Calculated properties

1. KMgPCl6 [P312]: GGA-PBEsol (remark: doubtful: two programs disagree under PBEsol) static dielectric constant 17
2. SrBiGaO4 [Cmcm], electrons: HSE06 with spin–orbit coupling Seebeck coefficient at 600 K (doping 1e+18 per cm³) -537 μV/K, Seebeck coefficient at 600 K (doping 1e+19 per cm³) -340 μV/K, Seebeck coefficient at 600 K (doping 1e+20 per cm³) -160 μV/K, Seebeck coefficient at 600 K (doping 1e+21 per cm³) -54 μV/K
3. VRh$_{5}$Zn$_{4}$ [P4/mmm]: r²SCAN mean Bader basin volume (V) 9.2 Å³, mean Bader basin volume (Rh) 16.4 Å³, mean Bader basin volume (Zn) 10.5 Å³
4. AgCuP2S2 [P31], (10-10) surface: r²SCAN surface energy 0.5 J/m2
5. V2Mn2Fe2GeSi [P-4m2]: r²SCAN field gradient Vzz (Ge) 0.12 ×10²¹ V/m², field gradient's asymmetry (Ge) 0.00, quadrupole coupling size (Ge) 0.560 MHz, highest NQR line (Ge) 0.093 MHz, field gradient Vzz (Si) -0.02 ×10²¹ V/m²
6. MgPd$_{2}$Ga$_{2}$ [P4/mbm]: r²SCAN resistivity times mean free path along worst axis 16.5 ×10⁻¹⁶ Ω m²
7. Mg6CdZnO8 [P4/mmm]: r²SCAN rms displacement at 298 K (Mg, c) 0.067 Å, rms displacement at 298 K (Mg, perpendicular to c) 0.071 Å, rms displacement at 298 K (Cd, c) 0.067 Å, rms displacement at 298 K (Cd, perpendicular to c) 0.057 Å, rms displacement at 298 K (Zn, c) 0.077 Å, rms displacement at 298 K (Zn, perpendicular to c) 0.071 Å
8. silver metaborate [I$\bar{4}$2d]: r²SCAN nearest neighbours (B–O) 1.50 Å, nearest neighbours (Ag–O) 2.40 Å
9. SrAl2Ge2 [P-3m1]: HSE06 with spin–orbit coupling undoped carriers of each sign (300 K) 2.8e+19 per cm³, undoped carriers of each sign (600 K) 5.1e+19 per cm³, undoped carriers of each sign (900 K) 8.5e+19 per cm³
10. YGaBr$_{6}$ [Fm$\bar{3}$m]: SevenNet-0 (machine-learned potential) shear modulus (Hill average) 13.58 GPa, Young's modulus (Hill average) 34.98 GPa, elastic constant C11 58.16 GPa, elastic constant C12 12.25 GPa, elastic constant C44 9.41 GPa, Poisson's ratio (Hill average) 0.288
11. TlMoO$_{2}$(PO$_{4}$) [Fddd]: r²SCAN rms displacement along one axis at 0 K (Tl) 0.049 Å, rms displacement along one axis at 0 K (Mo) 0.036 Å, rms displacement along one axis at 0 K (P) 0.040 Å, rms displacement along one axis at 0 K (O) 0.064 Å
12. OsSbS [P21/c]: r²SCAN+rVV10 calculated band gap 1.4 eV [experimental value: band gap 1.2 eV (powder, 300 K, handbook value)]
13. C$_{21}$H$_{15}$BiO$_{6}$ [R3]: r²SCAN+rVV10 nearest neighbours (H–C) 1.08 Å, nearest neighbours (C–O) 1.25 Å, nearest neighbours (C–C) 1.39 Å, nearest neighbours (Bi–O) 2.33 Å
14. Pt$_{2}$AuAl$_{2}$ [P4/mbm]: r²SCAN states at the Fermi level 0.19 per eV per atom
15. Sr on amorphous HfO$_{2}$: r²SCAN (remark: a learned potential made the glass; this method failed a lab check: effective work function on HfO₂) effective work function 3.20 eV
16. YNi4P2 [P42/mnm]: r²SCAN nearest neighbours (Ni–P) 2.29 Å, nearest neighbours (Y–P) 2.79 Å